DFT results

PET-OMat-S+D3(BJ) (machine-learned potential) gives Ge_Ga in a sheet of GaBNP (1 in 8) a substitution energy of 1.23 eV.
HSE06 with spin-orbit coupling where it matters, averaged at 300 K, over all directions predicts that kesterite Cu2MgSnSe4 has a mean hole mass in HSE06 of 0.79 mₑ.
HSE06+D3 predicts that SnS2 (Ibam) has a highest vibration at Γ, without the longitudinal shift, in HSE06 of 415 cm⁻¹, a share of the strongest infrared line in the strength of all, in HSE06 of 68 %, a strength of the strongest infrared line in HSE06 of 490 km/mol per formula unit, a strength per volume of all the infrared lines in HSE06 of 8.82 km/mol per Å³ and a frequency of the strongest infrared line in HSE06 of 301 cm⁻¹. Measurements on SnS2 (P-3m1) find a highest zone-centre phonon of 339 cm⁻¹ (single crystal, room-temperature far-infrared reflectivity).
r2SCAN predicts that Sm3Mg2Al (P-3m1) has a shear modulus of 27 GPa and a Young's modulus of 69 GPa.
PBEsol gives ScInO2 (P6_3/mmc) a hole mass (harmonic mean over directions) of 0.361 m_e.
r²SCAN+rVV10 gives GaBr3 (P2_1/c) a mean electron effective mass of 0.56 m_e.
r²SCAN + spin-orbit coupling gives electrons in Li3LaBi2 (P-3m1) (remark: The undoped crystal's own electrons and holes change the coefficient by 10 μV/K or more up to 10¹⁹ per cm³ at 300 K, up to 10²⁰ at 600 K and up to 10²⁰ at 900 K, and the second set's often at heavier doping and lower temperature too. Those values hang on the overlap, and on giving electrons and holes the same relaxation time. r2SCAN can close a real gap. HSE06 gives these bands no gap) a highest power factor over relaxation time (with a coefficient of at least 100 microvolt per K, 300 K) of 9.0 ×10¹⁰ W/(m K² s) and a highest power factor over relaxation time (with a coefficient of at least 100 microvolt per K, 600 K) of 33 ×10¹⁰ W/(m K² s).
r²SCAN+rVV10 with HSE06 band edges gives tetragonal Hf3Ge(100)/cubic SrTiO3(100) (remark: this method failed a lab check: a barrier's change between two metals on one substrate) an electron barrier of 0.15 eV and a hole barrier of 3.18 eV.
PBEsol gives MnPdP (P-62m) (spins 120° order) a calculated band gap of 0.00 eV.
r2SCAN predicts that ScMo2O7F (P2/c) (at 600 K) has a lattice thermal conductivity of 3.0 W/(m K), an isotopically pure lattice thermal conductivity of 3.0 W/(m K), a lattice thermal conductivity in 100 nm grains of 2.7 W/(m K), a lattice thermal diffusivity of 1.0 mm²/s, an isochoric heat capacity of 2.88 MJ/(m³ K) and a heat capacity weighted anharmonic linewidth percent of frequency of 4.5.
r2SCAN predicts that Y3Ni8Pt (R3m) has a states at the Fermi level per eV per atom of its element (Y 4d) of 0.37, a states at the Fermi level per eV per atom of its element (Ni 3d) of 0.66 and a states at the Fermi level per eV per atom of its element (Pt 5d) of 0.31.
r2SCAN gives BiGaO3 (R3c) an electrons per atom (filled shells, Bi 6s) of 1.8, a band centre from the valence band top (filled shells, Bi 6s) of -8.08 eV, an electrons per atom (filled shells, Bi 6p) of 1.3, a band centre from the valence band top (filled shells, Bi 6p) of -3.38 eV, an electrons per atom (filled shells, Ga 4s) of 0.5 and a band centre from the valence band top (filled shells, Ga 4s) of -6.07 eV.